Computed values

| crystal | space group | system | theory | remark | result | experiment |
|---|---|---|---|---|---|---|
| Cs5PaO6 | C2/m, monoclinic | - | r2SCAN+rVV10 | - | minimum Pa–O interatomic distance 2.12 Å; minimum Cs–O interatomic distance 2.93 Å | - |
| Y5Ge4 | Cmce, orthorhombic | - | r2SCAN meta-GGA | - | average frequency weighted by the Y partial VDOS 133 1/cm; average frequency weighted by the Ge partial VDOS 141 1/cm | - |
| Nb2V3Mo6 | C2/m, monoclinic | - | r2SCAN meta-GGA | - | real part of the relative permittivity at 633 nm -3.3; imaginary part of the dielectric function at 633 nm 29 | - |
| PaOCl2 | Pbam, orthorhombic | - | HSE06 hybrid DFT | - | calculated E_g 2.5 eV | - |
| LaYPSe | R3m, rhombohedral | - | r2SCAN+rVV10 | metallic, and in good metals electrons carry most of the heat | charge-carrier thermal conductivity LσT at room temperature calculated with r²SCAN 36 W/m-K; B/G ratio 1.66; longitudinal speed of sound 5.18 km/s; shear-wave speed c_s 2.99 km/s; Debye-averaged speed of sound 3.32 km/s; T_D 336 K; amorphous limit of the lattice thermal conductivity 0.72 W/m-K | - |
| Ir2Si | Fm-3m, cubic | - | DFT (PBEsol) | - | θ_D from elastic constants 299.8 K | - |
| defect chalcopyrite ZnIn2Te4 | - | - | r2SCAN + SOC | - | intrinsic thermopower at 600 K -435 μV/K; intrinsic thermopower at 900 K -230 μV/K | - |
| CsLi2P | R-3m, rhombohedral | - | r2SCAN+rVV10 | - | formation energy per atom -0.7 eV per atom | - |
| Cs3RbBr3I | Amm2, orthorhombic | - | r2SCAN meta-GGA | - | mass per unit volume 3.569 g/cc; average nearest-neighbour interatomic distance 3.598 Å; a-axis length 5.175 Å; lattice parameter b 14.74 Å; c-axis length 10.38 Å; mean interatomic distance between rubidium and its 6 nearest neighbouring atoms 3.600 Å | - |
| K2CaPu3O12 | P-1 | - | r2SCAN+U | - | energy above the ground-state hull 61 meV atom⁻¹; mass per unit volume 6.01 g/cc | - |
| AgHg2PO4 | Pbam, orthorhombic | - | r2SCAN shifted to the HSE06 gap | - | refractive index n_a at 589 nm 2.24; b-axis refractive index at 589 nm 2.13; refractive index along the c axis at 589 nm 2.40 | - |
| PbFCl-type YSF | - | S vacancy | r2SCAN with HSE06 band edges | further charges may be stable | number of unpaired electrons (q = +2) 0.00; number of unpaired electrons (q = +1) 1 | - |
| BaMg2P2 | P-3m1 | - | HSE06 + SOC | - | intrinsic a-axis thermopower at 900 K -443 μV/K; thermoelectric power of the undoped crystal parallel to the c axis at 900 K 443 μV/K | - |
| Sr4FeSbO8 | Cmmm | - | HSE06 hybrid DFT | - | calculated direct gap E_g^dir 3.69 eV; calculated band-gap energy (incl. SOC) 3.62 eV | - |
| Sc6InGa | Pm-3 | - | r2SCAN meta-GGA | - | average volume per atom 22 Å³/atom | - |
| CuInHfS4 | Imma, orthorhombic | - | r2SCAN meta-GGA | - | average on-site force constant of Cu 55 N/m; average on-site force constant of In 123 N/m; average on-site force constant of Hf 154 N/m; average on-site force constant of S 131 N/m | - |
| Ba4Mg3Ga | P4/mmm, tetragonal | - | r2SCAN meta-GGA | - | ε_2^inter(3 eV) 6.2; ε_2^inter(5 eV) 2.2 | - |
| LaYCuSi3 | Fmmm, orthorhombic | - | r2SCAN meta-GGA | - | formation energy per atom -0.8 eV per atom | - |
| YMo2Fe10 | Immm, orthorhombic | - | r2SCAN meta-GGA | - | saturation magnetisation μ_0M_s 1.52 T; Fermi-level spin polarization -28 % | YMo2Fe10 (alloy, I4/mmm): saturation moment per atom 0.9692 μB (5 K, magnetometry) |
| RbBeI3 | C2/m, monoclinic | - | r2SCAN+rVV10 | - | effective electron mass at 10° to the [101] direction 0.62 m_0; electron effective mass m_e* along the b direction 0.73 m_0; effective electron mass at 28° to the [10−1] direction 0.99 m_0 | - |
| VRh3 | P63/mmc | on the lattice of VCu3 | BLYP | - | N(E) within ~0.2 eV of E_F 0.579 states/eV per atom | - |
| Cu3ScO6 | Cmmm, orthorhombic | - | r2SCAN meta-GGA | - | formation energy per atom -1.4 eV per atom | - |
| antiperovskite Ti3InN (111)/hexagonal AlN (10-10) stack | - | - | r2SCAN+rVV10 | this method failed a lab check: work of separation | W_sep 3.27 J/m^2 | - |
| (1 0 0) Mg2Cd3Te5 surface | Imm2, orthorhombic | 9.2 Å thick | HISS | - | CBM depth below vacuum 3.3 eV | - |
| La4Bi2O9 | P1, triclinic | - | HSE06 hybrid DFT | - | net magnetization 0.0 Bohr magnetons per atom | - |
| Cr4AlB6 | Cmmm | neutral Cr vacancy, site 4i at 0 0.31 0, Cr-rich | r2SCAN meta-GGA | - | formation energy before relaxation 1.94 eV; change in total magnetization -4.7 μB | - |
| Sc3NiCu2 | Cmmm, orthorhombic | - | r2SCAN meta-GGA | - | product of resistivity and electron mean free path along the least favourable axis 15.0 ×10⁻¹⁶ Ω m² | - |
| Mg2AlNbO6 | R3, rhombohedral | - | r2SCAN meta-GGA | - | lowest ω_opt(Γ) (< 0 if imaginary) 216.5 1/cm | - |
| Ti4V2CN | P-3m1, trigonal | - | DFT (PBEsol) | - | formation energy per atom -0.6 eV per atom | - |
| Ti3TaN4 | Pm-3m, cubic | Ta–Ti antisite pair, charge: 0 | r2SCAN meta-GGA | - | site-exchange energy for two neighboring atoms 0.08 eV | - |
| monoclinic HfO2 | P2_1/c, monoclinic | Ba replacing Hf next to Nb replacing Hf | HSE06 hybrid DFT | the host may rearrange around Ba_Hf–Nb_Hf(+1) | μ_spin(q = +1) 0 μB | - |
| LiGe3P3 | Pmc21 | - | r2SCAN meta-GGA | - | energy above the ground-state hull 3 meV atom⁻¹; cohesion energy 3.55 eV per atom; mass per unit volume 3.64 g/cc | - |